Calculated properties

Calculations on LiAlSi [F-43m] with DFT (PBEsol) yield an atomic volume of 17.1 Å3/atom. As measured, it has a volume of 17.38 Å³/atom (diffraction).
Calculations on SrCaSnSi2 [#62] with DFT (r2SCAN) yield an atomic volume of 25.2 Å3/atom.
Calculations on YbPd3B2 [#191] with DFT (r2SCAN) yield an atomic volume of 13.6 Å3/atom.
With r2SCAN+D3(BJ), we obtain for BeCu2GeTe4 [#82] an atomic volume of 25.1 Å3/atom.
With PET-MAD-S 1.6 (machine-learned potential), we obtain for La6Bi3PS2 [#12] an atomic volume of 31.1 Å3/atom.
With DFT (PBEsol), we obtain for iridium monoboride [#129] an atomic volume of 10.5 Å3/atom.
Calculations on Ru2In3Pb [Pmmm] with MACE-MPA-0 (machine-learned potential) yield an atomic volume of 22.3 Å3/atom.
With DFT (r2SCAN), we obtain for GeO2 [P21/c] an atomic volume of 15.0 Å3/atom. As measured, GeO2 (P42/mnm) has a volume of 9.26 Å³/atom (diffraction).
Calculations on LiY2MoO6 [#14] with r2SCAN+U yield an atomic volume of 11.5 Å3/atom.
Calculations on Rb2P3N3 [Fmmm] with DFT (PBEsol) yield an atomic volume of 23.8 Å3/atom.
With DFT (r2SCAN), we obtain for MnCoNi14 [Amm2] (-1.2% uniaxial strain along [010]) an atomic volume of 10.7 Å3/atom.
With GAM, we obtain for Cu2ZnSiO4 [#12] an atomic volume of 11.1 Å3/atom.
With r2SCAN+D3(BJ), we obtain for PtV2SnS8 [P2/m] an atomic volume of 19.3 Å3/atom.
With DFT (r2SCAN), we obtain for MnAu3 [#139] an atomic volume of 17.0 Å3/atom.
With r2SCAN+rVV10, we obtain for HfSeS [P21/m] an atomic volume of 24.0 Å3/atom.
Calculations on Co2ZrSi2 [I4/mmm] (-1% uniaxial strain along [100]) with DFT (PBEsol) yield an atomic volume of 13.1 Å3/atom.
With SevenNet-l3i5 (machine-learned potential), we obtain for monoclinic CaGe2O5 an atomic volume of 11.9 Å3/atom. When CaGe2O5 (P1) is measured, the volume is 11.28 Å³/atom (diffraction).
Calculations on Y5ScN6 [#12] with DFT (r2SCAN) yield an atomic volume of 14.1 Å3/atom.
With DFT-LDA, we obtain for zinc blende gallium nitride (under an applied pressure of 12 GPa) an atomic volume of 11.0 Å3/atom. Experiment gives GaN (P63mc) at ambient pressure a volume of 11.52 Å³/atom (diffraction).
Calculations on YAlOSe2 [P4/nmm] with DFT (r2SCAN) yield an atomic volume of 19.2 Å3/atom.
Calculations on C14H8CuN4S2 [#15] with r2SCAN+rVV10 yield an atomic volume of 11.4 Å3/atom.
Calculations on Cr3Ge [#223] with DFT (r2SCAN) yield an atomic volume of 12.8 Å3/atom.
With DFT (r2SCAN), we obtain for Tl2HgS4 [#121] an atomic volume of 26.9 Å3/atom.
With r2SCAN+rVV10, we obtain for IrSbSe4 [#12] an atomic volume of 23.9 Å3/atom.
Calculations on Co4ZnGa11 [#10] with DFT (r2SCAN) yield an atomic volume of 15.2 Å3/atom.
With hybrid DFT (HSE06), we obtain for SrInSnH [#156] an atomic volume of 24.8 Å3/atom.
Calculations on orthorhombic antimony selenide (-1% uniaxial deformation along [001]) with MACE-MPA-0+D3(BJ) (machine-learned potential) yield an atomic volume of 27.3 Å3/atom. In the lab, unstrained Sb2Se3 (Pnma) shows a volume of 26.92 Å³/atom (diffraction).
Calculations on Rb2CuGaF6 [#225] (spin-restricted) with r2SCAN+U yield an atomic volume of 14.4 Å3/atom.
Calculations on Ba5Pu3O12 [#189] with DFT (r2SCAN) yield an atomic volume of 17.9 Å3/atom.
Calculations on Mg2ZrFe9 [#166] with DFT (r2SCAN) yield an atomic volume of 14.1 Å3/atom.
Calculations on Sr3Pd2O5 [Immm] with DFT (r2SCAN) yield an atomic volume of 14.7 Å3/atom.
Calculations on CIN [#160] with r2SCAN+D4 yield an atomic volume of 25.6 Å3/atom.